* tetragonal SnCrGaO6 (#102): r2SCAN+U number of electrons in occupied 5s states per Sn atom 0.6, occupied Sn 5s band centre relative to E_F -6.91 eV, number of electrons in occupied 5p states per Sn atom 0.8, occupied Sn 5p band centre relative to E_F -4.47 eV, number of electrons in occupied 2p states per O atom 4.9, occupied O 2p band centre relative to E_F -3.03 eV
* orthorhombic AgB3O5 (#33), holes: r2SCAN with spin–orbit coupling (remark: The holes are so heavy that they may hop rather than move in bands, which the calculation assumes) thermoelectric power at 600 K and a carrier density of 1e+18 cm⁻³ 826 uV/K, thermoelectric power at 600 K and a carrier density of 1e+19 cm⁻³ 627 uV/K, thermoelectric power at 600 K and a carrier density of 1e+20 cm⁻³ 429 uV/K, thermoelectric power at 600 K and a carrier density of 1e+21 cm⁻³ 229 uV/K
* rhombohedral Pb9Cl2O8F16 (#148): hybrid DFT (HSE06) computed VBM–CBM gap 6.11 eV
* CrCl3 (C2/m): MS2 ΔH_f -1.42 eV atom⁻¹; vs experimental value: formation enthalpy -560 kJ/mol (monoclinic)
* CuSeF (C2/m): hybrid DFT (HSE06) largest sphere-integrated Cu moment magnitude 0.44 μ_B, largest sphere-integrated Se moment magnitude 0.22 μ_B
* hexagonal InZn2 (#194): DFT (r2SCAN) Im ε_inter at ħω = 0.5 eV 221, Im ε_inter at ħω = 0.75 eV 126, Im ε_inter at ħω = 1 eV 97, Im ε_inter at ħω = 1.25 eV 57, Im ε_inter at ħω = 1.5 eV 36, Im ε_inter at ħω = 2 eV 20
* YO2 (I41/amd): DFT (r2SCAN) volume per atom 17.6 Å3/atom; vs experimental value: YO2 (P21/c): volume 17.16 Å³/atom (diffraction)
* trigonal Cm2GeCl2 (#164): r2SCAN+rVV10 abs(m_s) on Cm (SOC) 6.60 μ_B